Calculated properties

intermetallic SrMg2Zn2 (I4/mmm, tetragonal), neutral interstitial N (N_i), 25-atom cell, from the pure elements / r2SCAN+SOC (remark: doubtful: it includes the strain energy of another functional's geometry) / E_form: -0.86 eV
lanthanum gold germanide La3Au4Ge4 (Immm, orthorhombic), (100) surface, outermost layer La3Au4Ge4, subsurface La3Au4Ge4 / DFT (r2SCAN) / Au surface-atom displacement along the outward normal, referenced to the slab center: -0.16 Å / Ge surface-atom displacement along the outward normal, referenced to the slab center: 0.08 Å
Br8Cl2Sr5 (P4/n, tetragonal) / hybrid DFT (HSE06) / calculated E_gap: 5.79 eV
Ba2MoO5 (I4mm) / DFT (r2SCAN) / Mo NQCC (absolute value): 9.06 MHz / highest Mo NQR frequency: 2.72 MHz
Cd3Mg3Se5Te (P3m1, trigonal) / DFT (r2SCAN) / effective mass of electrons: 0.16 m₀
I3KO13V2 (Ima2, orthorhombic) / rev-vdW-DF2 / atomic volume: 14.8 Å³ per atom [measured: volume 15.30 Å³/atom (293 K, diffraction)]
intermetallic Fe3Co (Cmcm, orthorhombic) / DFT (r2SCAN) (remark: metallic, and in good metals electrons carry most of the heat) / Pugh's ductility index (B/G): 1.94 / longitudinal wave speed cL: 6.41 km s⁻¹ / S-wave velocity VS: 3.54 km s⁻¹ / mean sound speed: 3.95 km s⁻¹ / Debye characteristic temperature: 522 K / κ_min: 1.5 W/m-K
scandium vanadium germanide ScV6Ge6 (P6/mmm, hexagonal) / DFT (r2SCAN) / plasma frequency ωp: 2.31 eV / RMS Fermi velocity: 3.78 ×10⁵ m/s / resistivity–mean free path product (ρλ): 36.5 ×10⁻¹⁶ Ω m² / ħω_p,min: 2.01 eV / maximum plasma frequency: 2.45 eV / resistivity–mean free path product along the best axis: 33.0 ×10⁻¹⁶ Ω m²
B2 BaTe, at 1.5 GPa / DFT-PBEsol / average κL at 300 K: 2.432 W/m-K / isotopically pure lattice thermal conductivity κ_pure at 300 K, averaged over x, y and z: 2.447 W/m-K
Co2Si(100) on NbC(100) / r2SCAN+rVV10 / ideal work of separation (W_sep): 4.25 J/m² / shortest film–substrate distance: 1.81 Å / Φ(Co2Si) − Φ(NbC): 0.422 eV
4H-S2Sn (P63mc, hexagonal), F at the S position (F_S), site 2b at 1/3 2/3 0.38, in the growth that favours it most / r2SCAN+rVV10 with HSE06 band edges (remark: further charges may be stable) / formation energy with the Fermi level at midgap: 0.09 eV
alpha-Al2O3, Mg at the Al position paired with an Al vacancy defect (Mg_Al–Vac_Al) / PBE0 (remark: Mg_Al–v_Al(-4) may not be converged; Mg_Al–v_Al can rearrange into a lower defect; v_Al can rearrange into a lower defect) / Eb for Mg_Al⁻ + Vac_Al³⁻ -> (Mg_Al-Vac_Al)⁴⁻ (positive = bound): -1.12 eV
rubidium sodium copper oxide RbNa2CuO2 (I4mm, tetragonal) / PET-MAD-S 1.6+D3(BJ) (machine-learned potential) (remark: without LO-TO splitting) / highest phonon wavenumber at q = 0 (without LO–TO splitting): 623 cm^-1
junction between Ga0.5Al0.5P and Ga0.8125In0.1875P, pseudomorphic on Al0.375Ga0.625P(001) / HSE06 + spin-orbit coupling / band offset CBM(In0.1875Ga0.8125P) − CBM(Al0.5Ga0.5P): 0.244 eV / band offset VBM(Al0.5Ga0.5P) − VBM(In0.1875Ga0.8125P): -0.382 eV / calculated band gap Eg of Ga0.5Al0.5P: 2.233 eV / calculated band gap Eg of Ga0.8125In0.1875P: 2.095 eV
intermetallic Hf2Rh3Cd (P-3m1, trigonal) / DFT (r2SCAN) / formation energy per atom: -0.83 eV atom⁻¹
sodium barium phosphide NaBaP (P-62m, hexagonal), electrons in the conduction band / HSE06 + spin-orbit coupling / maximum S²σ/τ at 300 K: 2.8 ×10¹⁰ W/(m K² s) / maximum S²σ/τ at 600 K: 8.2 ×10¹⁰ W/(m K² s) / maximum S²σ/τ at 900 K: 16 ×10¹⁰ W/(m K² s)
platinum sulfide PtS (P42/mmc, tetragonal), -4.5% biaxial strain in the (100) plane / r2SCAN+SOC / calculated E_gap: 0.56 eV [measured: PtS (tetragonal, B17, P42/mmc): band gap 0.64 eV (polycrystal, thermal gap, p-type)]
intermetallic Y2AuSn (Amm2, orthorhombic) / DFT (r2SCAN) / total DOS at the Fermi energy calculated with SOC: 0.36 per eV per atom
VRh3(100) on RuAs2(101), fit 2 / r2SCAN+rVV10 (remark: this method failed a lab check: work of separation) / ideal work of separation (W_sep): 4.08 J/m²
PdGa(100) on MgMoN2(0001) / r2SCAN+rVV10 (remark: this method failed a lab check: work of separation) / ideal work of separation (W_sep): 1.90 J/m²
Pa2PI2 (P-3m1) / r2SCAN+rVV10 / ε″ (interband, 0.5 eV): 27 / ε″ (interband, 0.75 eV): 16 / ε″ (interband, 1 eV): 12 / ε″ (interband, 1.25 eV): 7.1 / ε″ (interband, 1.5 eV): 6.4 / ε″ (interband, 2 eV): 5.5
C2InKO6 (R-3, rhombohedral), +1.6% biaxial strain in the (0001) plane / G0W0+BSE / EB of the lowest-lying direct exciton: 1.792 eV / optical gap (lowest bright exciton): 6.754 eV / BSE refractive index at 589 nm: 1.638
intermetallic Ca2RhPdSn4 (Amm2, orthorhombic), neutral Rh-on-Sn antisite (Rh_Sn) (next to 5 Ca, 2 Pd, 1 Rh and 4 Sn), 32-atom cell, from the pure elements / DFT-PBEsol / E_form: 0.94 eV
Tl in the W matrix (T = 900 K) / DFT (r2SCAN) / grain boundary segregation free energy: -1.833 eV / E_seg,min: -2.277 eV / excess volume per solute atom: 4.899 Å³
cubic antiperovskite IK3O / sX-LDA / calculated E_gap: 2.04 eV
intermetallic Hf4VFe5 (P4/mmm, tetragonal) / DFT (r2SCAN) / V-projected spin moment magnitude from a calculation with spin-orbit coupling: 1.73 μ_B / total spin magnetic moment with spin-orbit coupling: 2.41 μB per formula unit
K4Pu3S8Sb (R-3m, rhombohedral) / r2SCAN+rVV10 shifted to the HSE06 gap / calculated optical absorption onset relative to Eg: 0.14 eV / absorption threshold for vertical transitions at α = 10 μm⁻¹: 3.20 eV / optical absorption coefficient for vertical transitions at a wavelength of 589 nm: 0.00 per μm / ideal solar cell efficiency for a 0.5 μm thick absorber with direct absorption only: 10.5 %
barium titanium aluminum oxide BaTi2AlO6 (Cm, monoclinic) / DFT-PBEsol / DOS near EF (about ±0.2 eV): 0.308 states/eV per atom / spin polarization near the Fermi level: 75.97 % / largest atomic spin magnetic moment: 0.517 μ_B
intermetallic PtAuZn (P2/m, monoclinic) / DFT (r2SCAN) / minimum platinum–zinc bond distance d_min: 2.59 Å / first-neighbor distance r(Au–Au): 2.75 Å
calcium iron oxide CaFe5O7 (Cmcm, orthorhombic) / r2SCAN+U / effective mass of electrons: 29.00 m₀
Ba2SrFe2O6 (I4/mmm) / hybrid DFT (HSE06) / calculated E_gap: 3.33 eV
intermetallic Mg5IrPd4 (P4/mmm, tetragonal), (110) surface, 9.0 Å film / DFT-PBEsol / surface formation energy: 1.43 J/m²